Computed values

Crystal; Symmetry; Case; Method; Remark; Result; measured
Fe2Cu3Ge; P6_3/mmc, hexagonal; -; DFT-PBEsol; -; "near-Fermi-level density of states (DOS, window half-width ≈ 0.4 eV) 0.621 states/eV per atom; spin polarisation of the electronic states near the Fermi level -47.49 %; maximum local spin moment 2.571 μ_B"; -
C2/m Al2O3(100) on Fm-3m Al(100); -; -; r2SCAN+rVV10; this method missed its lab check; out-of-plane high-frequency dielectric constant of the film 3.02; -
WO3(001) [P4/nmm]/BaO2(001) [I4/mmm]; -; -; r2SCAN+rVV10; -; "work of separation (WoS) 0.344 J/m²; minimum interfacial distance 2.73 angstrom; interfacial dipole 1.78 eV"; -
Ba2Zn2In; Cmmm, orthorhombic; -; DFT-r2SCAN; -; "average atomic basin volume of barium from Bader analysis 30.4 Å3; average atomic basin volume of zinc from Bader analysis 28.5 Å3; average atomic basin volume of indium from Bader analysis 45.0 Å3"; -
YCoNi; Imma, orthorhombic; -; DFT-r2SCAN; -; magnetic moment per atom 0.0 Bohr magnetons per atom; -
ZnAlON; Pca2_1, orthorhombic; at 300 K; DFT-r2SCAN; -; "cutoff frequency for 50% of the phonon heat transport 66 1/cm; cutoff frequency for 90% of the phonon heat transport 161 1/cm"; -
Ar(110) [Fm-3m]/KLaS2(10-14) [R-3m]; -; -; r2SCAN+rVV10; -; "work of separation (WoS) 0.100 J/m²; minimum interfacial distance 3.39 angstrom; interfacial dipole -0.174 eV"; -
K3SbS4; Cmc2_1, orthorhombic; -; r2SCAN+rVV10; -; atomic volume 28 Å3/atom; volume 29.12 Å³/atom (diffraction)